Q: What does DFT-r2SCAN give for CaMgAsF (space group P4/nmm)?
A: The K0 is 57 GPa.

Task: estimate the DFT-r2SCAN result for hexagonal LuRh3B2 (lutetium rhodium boride) (space group P6/mmm, No. 191).
Answer: K0 232 GPa

Q: What does DFT-r2SCAN give for monoclinic Hf3SnO8 (hafnium tin oxide) (space group P2, No. 3)?
A: The K0 is 191 GPa.

Q: What does DFT-r2SCAN give for scheelite-type lanthanum arsenate?
A: The K0 is 137 GPa.

Q: What does r²SCAN+rVV10 give for trigonal Cd5Te4Se (space group P3m1, No. 156)?
A: The K0 is 44 GPa.

In the lab, TlBiSe2 (R-3m) shows a bulk modulus of 35.1 GPa (powder, equation of state under pressure).
Q: What does r²SCAN+rVV10 give for cubic thallium bismuth selenide (TlBiSe2) (space group Fd-3m, No. 227)?
A: The K0 is 46 GPa.

Q: What does DFT-r2SCAN give for rhombohedral Mg3Ga2S6 (magnesium gallium sulfide) (space group R3, No. 146)?
A: The K0 is 42 GPa.

Task: estimate the DFT-r2SCAN result for tetragonal intermetallic Sr3Al (space group P4/mmm, No. 123).
Answer: K0 18 GPa

Q: What does r²SCAN+rVV10 give for monoclinic IrTeSe4 (space group C2/m, No. 12)?
A: The K0 is 45 GPa.

Task: estimate the DFT-PBEsol result for monoclinic KNaTl2O2 (potassium sodium thallium oxide) (space group Cm, No. 8).
Answer: K0 23 GPa

Q: What does DFT-PBEsol give for rhombohedral intermetallic SrAu2Al (space group R-3m, No. 166)?
A: The K0 is 64 GPa.

Q: What does DFT-r2SCAN give for orthorhombic actinium sulfide (Ac2S3) (space group Pnma, No. 62)?
A: The K0 is 68 GPa.